DFT results

Within DFT (r2SCAN), tetragonal AgInGeSe4 (I-4) is found to have a volume of 26.7 Å³ per atom.

tremolite Ca2Mg5Si8O22(OH)2 was studied in HSE06+D3, where its volume equals 10.8 Å³ per atom. In the lab, it shows a volume of 11.04 Å³/atom (diffraction).

Within DFT (r2SCAN), a disordered solid solution of GaxAl1−xAs (x = 0.636) (F-43m) is found to have a volume of 22.8 Å³ per atom.

BiFeSc2O6 (R3) was studied in r²SCAN+U, where its volume equals 12.3 Å³ per atom.

tetragonal PbO (P4/nmm) was studied in r²SCAN+U, where its volume equals 21.2 Å³ per atom. Experiment gives PbO (P4/nmm) a volume of 19.64 Å³/atom (diffraction).

Fe3Ge (Fm-3m) was studied in DFT-PBEsol, where its volume equals 11.2 Å³ per atom. When Fe3Ge (P63/mmc) is measured, the volume is 12.21 Å³/atom (diffraction).

tetragonal VMo7 (P4/mmm) was studied in DFT (r2SCAN), where its volume equals 15.3 Å³ per atom.

orthorhombic Mg2Pt4Si3 (Cmce) was studied in DFT (r2SCAN), where its volume equals 15.6 Å³ per atom.